Computed values

Formula & Space group & System & Functional & Result \\
\hline
rhombohedral perovskite AlLaO$_{3}$ & - & pH: 7 & a Pourbaix diagram (r2SCAN, with tabulated energies of ions and oxides) & driving force to decompose in water at pH 7 and 1.23 V 0.10 eV per atom; share of its atoms other than O and H that dissolve or leave as gas at pH 7 and 1.23 V 50 % \\
kieserite-type MgSeO$_{4}$·H$_{2}$O & C2/c & pH: 7 & a Pourbaix diagram (r2SCAN, with tabulated energies of ions and oxides) & driving force to decompose in water at pH 7 and 1.23 V 0.09 eV per atom; share of its atoms other than O and H that dissolve or leave as gas at pH 7 and 1.23 V 100 %; volume of the solids with oxygen that it turns into at pH 7 and 1.23 V, over its own 0.0 \\
calcite-type AlBO$_{3}$ & - & pH: 7 & a Pourbaix diagram (r2SCAN, with tabulated energies of ions and oxides) & driving force to decompose in water at pH 7 and 1.23 V 0.08 eV per atom; share of its atoms other than O and H that dissolve or leave as gas at pH 7 and 1.23 V 50 % \\
cubic UAlBa$_{2}$O$_{6}$ & Fm$\bar{3}$m & pH: 7 & a Pourbaix diagram (r2SCAN+U, with tabulated energies of ions and oxides) & driving force to decompose in water at pH 7 and 1.23 V 0.29 eV per atom; share of its atoms other than O and H that dissolve or leave as gas at pH 7 and 1.23 V 50 % \\
monoclinic Cd$_{2}$LaNaO$_{4}$ & C2/c & pH: 7 & a Pourbaix diagram (r2SCAN, with tabulated energies of ions and oxides) & driving force to decompose in water at pH 7 and 1.23 V 0.47 eV per atom; share of its atoms other than O and H that dissolve or leave as gas at pH 7 and 1.23 V 100 %; volume of the solids with oxygen that it turns into at pH 7 and 1.23 V, over its own 0.0 \\
trigonal PdCo$_{2}$Cl$_{6}$ & P$\bar{3}$m1 & pH: 7 & a Pourbaix diagram (r2SCAN+U, with tabulated energies of ions and oxides) & driving force to decompose in water at pH 7 and 1.23 V 0.56 eV per atom; share of its atoms other than O and H that dissolve or leave as gas at pH 7 and 1.23 V 67 %; volume of the solids with oxygen that it turns into at pH 7 and 1.23 V, over its own 0.4 \\
tetragonal Tl$_{2}$Hg$_{4}$Rh$_{3}$ & I4/mcm & pH: 7 & a Pourbaix diagram (r2SCAN, with tabulated energies of ions and oxides) & driving force to decompose in water at pH 7 and 1.23 V 1.41 eV per atom; share of its atoms other than O and H that dissolve or leave as gas at pH 7 and 1.23 V 44 %; volume of the solids with oxygen that it turns into at pH 7 and 1.23 V, over its own 0.9 \\